Computed values

[r2SCAN+rVV10] KNaAl2Te4 in I422: calculated density = 4.30 g cm⁻³, energy relative to competing phases = 7 meV/atom, cohesive energy = 3.32 eV atom⁻¹
[DFT (PBE)] MgCu2-type NdPt2: calculated density = 14.92 g cm⁻³, energy relative to competing phases = -58 meV/atom, total density of states (TDOS) at EF = 0.32 per eV per atom
[HSE06 hybrid DFT] Ba2CuTa3O10 in P4/mmm: theoretical direct gap Eg^dir = 2.19 eV
[PET-OMAD-S+D3(BJ) (machine-learned potential)] YSc2GaN4 in Cmmm: formation energy from the elements = -1.62 eV atom⁻¹
[r2SCAN+rVV10] NH4CuCl3 in P222: formation energy from the elements = -0.69 eV atom⁻¹
[PW91] CaNi2P2 in I4/mmm: theoretical band gap Eg = 0.00 eV
[G₀W₀@r2SCAN (with r2SCAN's spin-orbit coupling added)] SrCaSi in Pnma: theoretical lowest direct energy gap at the G0W0 level including spin–orbit interaction = 1.02 eV, theoretical offset of the smallest direct gap above the band gap in G0W0 with SOC = 0.02 eV
[r2SCAN meta-GGA] lenaite (AgFeS2): net magnetic moment μ = 0.00 Bohr magnetons per atom
[PBE+D4] (001) Li4NH surface in I41/a, film thickness 7.4 Å: surface energy σ = 0.90 J/m^2
[DD-r2SCANH with spin-orbit coupling] CsCu2Br3 in Cmcm: theoretical band gap Eg = 4.28 eV [observed: optical gap = 3.89 eV (powder, photoluminescence excitation peak at room temperature)]
[DFT (PBE)] ZnSe, ε_biax = -1% in the (111) plane: frequency of the lowest Γ-point optical mode (negative values denote imaginary frequencies) = 197.5 1/cm
[GW (G₀W₀@PBE)] GaBAs2 in P-4m2, +2% biaxial strain in the (001) plane: theoretical band gap Eg = 1.16 eV
[r2SCANh] Mg7Al2O10 in P-1: net magnetic moment μ = 0.00 Bohr magnetons per atom
[DFT (PBE)] AgBiS2 in I41/amd: net magnetic moment μ = 0.00 Bohr magnetons per atom
[r2SCAN meta-GGA] KCuVS3 in Cmcm: net magnetic moment μ = 0.18 Bohr magnetons per atom
[the Bethe-Salpeter equation (on r2SCAN's bands)] PbSnOF2 in C2/m: S1 exciton binding energy (BSE) = 0.335 eV, singlet–triplet exchange splitting of the lowest exciton = 450.9 meV
[HSE06@PBE] tetragonal rutile SnO2, -4.5% biaxial strain in (001), no Poisson relaxation: theoretical Eg (direct) = 3.790 eV [observed: SnO2 (P42/mnm): band gap = 3.5 eV (n-type electrode)]
[r2SCAN+rVV10] UMn2BiN in P21/m (remark: the magnetic order is undecided): largest local moment = 3.80 μ_B, saturation magnetization = 0.00 T, abs(P(EF)) = 0.0 %, lowest energy among non-FM spin configurations, referenced to FM = -57 meV per magnetic atom
[r2SCAN+rVV10] WMoSe4 in C2/m, two-dimensional structure, thickness of 2 layers: energy of cleavage = 0.37 J/m^2
[r2SCAN meta-GGA] LiNiPdSi in F-43m: calculated density = 7.13 g cm⁻³, energy relative to competing phases = 43 meV/atom, cohesive energy = 4.29 eV atom⁻¹, total density of states (TDOS) at EF = 0.47 per eV per atom
[PBEsol, of the electrons alone] K2TlAlTe4 in I-42m: refractive index = 2.999, birefringence δ = 0.590
[r2SCAN meta-GGA] Sc2Au2In in P4/mbm: net magnetic moment μ = 0.00 Bohr magnetons per atom
[r2SCAN+rVV10] Cu3In3Te4I4 in P-4: largest principal effective mass of holes = 2.33 m0, splitting between the top two valence bands at the VBM = 0.00 eV, minimum CB to CB+1 separation ΔE_min around the CBM = 0.40 eV, minimum splitting between the top two valence bands near the VBM = 0.00 eV, mean conduction-band effective mass parallel to the layers = 0.15 m0
[r2SCAN meta-GGA] LuZnGaO4 in P2/m: electron density-of-states effective mass = 0.33 m0, effective electron mass mn* in the direction of lowest mass = 0.33 m0, electron effective mass in the heaviest direction = 0.35 m0, vertical energy gap from the conduction band edge to the next band up = 2.58 eV, valence-band DOS effective mass = 4.32 m0, minimum eigenvalue of the hole effective-mass tensor = 1.41 m0